formula  space group  case  experiment  method  remark  calculated band gap [eV]
BeZnSe2(010) surface  Pmn2_1  7.6 Å thin film  -  HLE17  -  3.42
LaY5Ag6  Cmmm  -  -  DFT (r2SCAN)  -  0.00
monoclinic ZrO2  -  uniaxially strained by -1.5% along [001]  unstrained ZrO2 (P21/c): band gap 5.5 eV  HSE06@PBE  -  5.61
MgCoTeO6  P312  -  -  hybrid DFT (HSE06)  -  2.59
FeRhF6  R-3  -  -  hybrid DFT (HSE06)  -  3.07
BaPd2Ga  R-3m  -1.5% biaxial strain in the (0001) plane  -  DFT-LDA  -  0.00
Ac4Ir6O19  I23  -  -  DFT (r2SCAN)  without spin-orbit coupling  0.16
Co2WSi2  Fmmm  -  -  hybrid DFT (HSE06)  -  0.00
Mo3Rh  Pm-3n  -  -  MVS  -  0.00
IrRhAl4  C2/m  -  -  DFT-LDA  -  0.00
CuWO4  P2_1/c  -  CuWO4 (triclinic, wolframite-related, P-1): band gap 2.3 eV (300 K, optical absorption)  hybrid DFT (HSE06)  not the ground state  2.14
Sc2ZrZnN  P4/mmm  -  -  DFT (r2SCAN)  -  0.00
CaAuAl(100) surface  P4/nmm  19.3 Å thin film  -  MS-B86bl  -  0.00
Mg3YLu2Pd2Au  Amm2  -  -  hybrid DFT (HSE06)  -  0.00
rutile GeO2  -  -  optical gap 5.35 eV (rutile, direct-allowed transition)  hybrid DFT (HSE06)  -  3.69
MgIn2O4  Cmce  -  -  DFT (PBEsol)  -  0.69